Calculated properties

Compound  Symmetry  Case  Theory  Remark  Result  measured
scheelite-type PbMoO4  -  -  r²SCAN shifted to the HSE06 gap  -  long-wavelength limit of the optical refractive index n∞ 2.27; high-frequency dielectric constant 5.14; n(589 nm) 2.36; double refraction at long wavelengths 0.081; birefringence Δn at 589 nm 0.107; reciprocal dispersive power 18  refractive index = 2.38 (scheelite type, single crystal, at 633 nm), size of the birefringence = 0.121 (wulfenite, at 589 nm)
Ag2InGaSe4  I-4  -  r²SCAN+rVV10  -  square root of the c-axis mean-square displacement (MSD) of Ag at 298 K 0.200 angstrom; rms thermal displacement of Ag atoms normal to the c axis at 298 K 0.204 angstrom; square root of the c-axis mean-square displacement (MSD) of In at 298 K 0.131 angstrom; rms thermal displacement of In atoms normal to the c axis at 298 K 0.134 angstrom; square root of the c-axis mean-square displacement (MSD) of Ga at 298 K 0.123 angstrom; rms thermal displacement of Ga atoms normal to the c axis at 298 K 0.124 angstrom  -
HfAg3S4  P-43m  -  r²SCAN  -  min. optical phonon freq. at Γ (imag. as negative) 32.82 cm^-1  -
TaMn2B4  Immm  (010) surface plane, 6.2 Å thin film  r²SCAN  doubtful: it includes the strain energy of another functional's geometry  specific surface energy 3.5 J/m^2  -
M-Nb2O5  I4/mmm  -  HSE  -  high-frequency dielectric constant 4.45; refr. index 2.11; birefringence magnitude 0.088; sub-bandgap reflectance 0.127; electronic polarisability 12.7 Å³ per formula unit  Nb2O5 (B, C2/c): refractive index = 2.64 (at 632.8 nm)
Pb2SSe  C2/m  under biaxial strain of -2% in the (001) plane  r²SCAN  -  calculated Eg 0.3 eV  unstrained PbS0.5Se0.5 (alloy, Fm-3m): band gap = 0.33 eV (300 K)
Sr2Ni2Si  R-3m  -  r²SCAN+rVV10  -  unsigned quadrupole coupling constant (QCC) of Ni 17.5 MHz; frequency of the uppermost Ni NQR line 8.73 MHz; Vzz(Si) 5.06 ×10²¹ V/m²; asymmetry parameter of the electric field gradient at Si 0.00  -
Ba2Pd2Ga  C2/c  -  r²SCAN  -  volume-normalised absorption cross-section of a small spherical particle in water over 400–700 nm 24 μm²/μm³; volume-normalised absorption cross-section of a small spherical particle in water over 700–1350 nm 6.0 μm²/μm³  -
Na2LiSb  F-43m  -  optB88-vdW  -  calculated smallest direct gap 1.051 eV  -
C15H10BrClO  P-1  -  r²SCAN+rVV10  -  me* 6.00 m_e  -
Cu6InGe  Pmm2  (100) surface  r²SCAN+rVV10  -  specific surface energy 1.4 J/m^2  -
LaCoAl  Pbcm  -  r²SCAN  -  Co–Al nearest-neighbor distance 2.49 angstrom; La–Co nearest-neighbor distance 2.93 angstrom  -
Ca2NiMnO6  P312  -  r²SCAN+U  without LO-TO splitting  ω_max(Γ) 683 cm^-1  -
Al4CO4  Cmc21  uniaxial ε_[001] = +1.5%, ε⊥ = 0  GGA-PBEsol  doubtful  hole eff. mass (directional harmonic avg.) 5.887 m_e  -
FePtCu  Imm2  -  r²SCAN  -  magnitude of the Fe spin magnetic moment with spin-orbit coupling 3.26 μ_B; magnitude of the Pt spin magnetic moment with spin-orbit coupling 0.32 μ_B; total ms (with SOC) 3.52 μB per formula unit  -
amorphous La2O3  -  Rh on La's site, mean over sites, Fermi level at the valence band's top, against fcc Rh and double hcp La  r²SCAN  the same calculation in HSE06 failed its lab check; a learned potential made the glass  formation energy E^f[X^q] at q = +1 6.44 eV; formation energy E^f[X^q] at q = 0 7.46 eV; formation energy E^f[X^q] at q = -1 9.13 eV; formation energy E^f[X^q] at q = -2 11.39 eV  -
La3PuS4  C2/m  -  r²SCAN  -  Pu–S nearest-neighbor distance 2.86 angstrom; La–S nearest-neighbor distance 2.92 angstrom  -
RuIr3  Pm-3m  using the ZrIr3 cell parameters  PBEsol+SOC  -  DOS near EF (about ±0.2 eV) 1.117 states/eV per atom  -
SrCa2SnH2  Cmcm  -  r²SCAN  -  tin 5s occupation number per atom 1.7; DOS-weighted average of E − E_VBM over occupied Sn 5s states -6.40 eV; tin 5p occupation number per atom 4.5; DOS-weighted average of E − E_VBM over occupied Sn 5p states -0.94 eV; hydrogen 1s occupation number per atom 1.6; DOS-weighted average of E − E_VBM over occupied H 1s states -4.03 eV  -
Ba2LaCu3O7  P4mm  -  r²SCAN  -  calculated Eg 0.0 eV  -
TiSnO4  Cmmm  (100) surface plane, terminated by O over TiSnO2  r²SCAN  -  O surface-atom displacement along the outward normal, referenced to the slab center 0.07 angstrom  -
RbHfAsSe  P21/m  elements: metals  r²SCAN  -  lowest E_f (antisite pair) 4.70 eV  -
Na2Ni(SeO3)2  P-3  -  HSE  -  calculated smallest direct gap 5.19 eV  -
Ga2TeS  P63mc  -  PET-OMAD-S+D3(BJ) (machine-learned potential)  -  V/N 24 Å^3/atom  -
SrAg(HF2)F4  P-1  -  HSE  -  calculated smallest direct gap 3.95 eV; calculated band gap in the presence of spin-orbit coupling 3.93 eV  -
Ti2V  Cmmm  -  r²SCAN  -  d ln M/d ln V 1.54; bulk modulus −V(∂P/∂V) 107 GPa  -
Yb2Cu2Al  Immm  -  r²SCAN  -  Vzz(Cu) 5.46 ×10²¹ V/m²; asymmetry parameter of the electric field gradient at Cu 0.00; unsigned quadrupole coupling constant (QCC) of Cu 29.1 MHz; frequency of the uppermost Cu NQR line 14.5 MHz; Vzz(Al) 1.22 ×10²¹ V/m²; asymmetry parameter of the electric field gradient at Al 0.21  -
Sr2Pd  C2/m  -  r²SCAN+rVV10  -  plasma frequency ωp 2.56 eV; RMS Fermi velocity 4.22 ×10⁵ m/s; ρ·λ 34.6 ×10⁻¹⁶ Ω m²; smallest principal plasma frequency 2.29 eV; maximum Drude plasma frequency 2.87 eV; ρλ product along the best axis 28.8 ×10⁻¹⁶ Ω m²  -
LaPmO2Br2  P4mm  -  r²SCAN+rVV10  -  me* 0.78 m_e  -
AgCuF3  C2/m  -  r²SCAN  -  K0 57 GPa  -
I4/mmm TiH2(101) on Fm-3m LiCl(100)  -  -  r²SCAN+rVV10 with HSE06 band edges  this method failed a lab check: a barrier's change between two metals on one substrate  ΦBn 3.69 eV; ΦBp 4.20 eV  -
Cu2ZrP2  P-3m1  under uniaxial strain of +4.5% in the [0001] direction  PET-OMat-S (machine-learned potential)  -  min. optical phonon freq. at Γ (imag. as negative) 104.8 cm^-1  -